Simulation summary

crystal, space group, functional, result, experiment
SrTa2Ir2, "I4/mmm, no. 139", r2SCAN, shear modulus 60.6 GPa; Young's modulus 159 GPa; Poisson ratio 0.31; density 13 g/cm³; hydrostatic bulk modulus 138 GPa; universal anisotropy index 0.22, -
Mg2B25, "P-4n2, no. 118", r2SCAN, shear modulus 196 GPa; Young's modulus 446 GPa; Poisson ratio 0.14; density 2.55 g/cm³; hydrostatic bulk modulus 204 GPa; universal anisotropy index 0.06, -
RhPdBe2, "Fm-3m, no. 225", PBEsol, shear modulus 113 GPa; Young's modulus 288 GPa, -
Zr5Sn3Si, "P63/mcm, no. 193", r2SCAN, shear modulus 79.2 GPa; Young's modulus 194 GPa; Poisson ratio 0.22; density 7.29 g/cm³; hydrostatic bulk modulus 117 GPa; universal anisotropy index 0.01, -
Ca2MgAg3Sn4, "P-4m2, no. 115", r2SCAN, shear modulus 19.4 GPa; Young's modulus 52.4 GPa; Poisson ratio 0.35; density 6.10 g/cm³; hydrostatic bulk modulus 57.4 GPa; universal anisotropy index 2.0, -
RbFeBP2O8(OH), P21/c, r²SCAN+U, shear modulus 28.1 GPa; Young's modulus 69.0 GPa; Poisson ratio 0.23; density 3.19 g/cm³; hydrostatic bulk modulus 32.5 GPa; universal anisotropy index 2.8, -
Sr2Cu2HfS5, "C2/m, no. 12", r2SCAN, shear modulus 34.0 GPa; Young's modulus 86.4 GPa; Poisson ratio 0.27; density 5.16 g/cm³; hydrostatic bulk modulus 62.1 GPa; universal anisotropy index 0.62, -
cobalt diselenide, "Pbca, no. 61", r2SCAN, shear modulus 54 GPa; Young's modulus 137 GPa, -
lead metavanadate, "Pnma, no. 62", r2SCAN, shear modulus 38.1 GPa; Young's modulus 99.0 GPa; Poisson ratio 0.30; density 5.89 g/cm³; hydrostatic bulk modulus 74.5 GPa; universal anisotropy index 0.96, "density = 5.88 g/cm³, bulk modulus = 86.1 GPa (synchrotron powder X-ray diffraction under pressure in neon)"
Sc4ZrZn5, "P4/mmm, no. 123", r2SCAN, shear modulus 49.8 GPa; Young's modulus 126 GPa; Poisson ratio 0.26; density 5.38 g/cm³; hydrostatic bulk modulus 87.5 GPa; universal anisotropy index 1.5, -
TaPdCu4, "F-43m, no. 216", r2SCAN, shear modulus 90.7 GPa; Young's modulus 237 GPa; Poisson ratio 0.30; density 11.7 g/cm³; hydrostatic bulk modulus 201 GPa; universal anisotropy index 0.00, -
Ca3MgPd2, "Immm, no. 71", r2SCAN, shear modulus 19.0 GPa; Young's modulus 49.7 GPa; Poisson ratio 0.31; density 3.93 g/cm³; hydrostatic bulk modulus 43.1 GPa; universal anisotropy index 0.68, -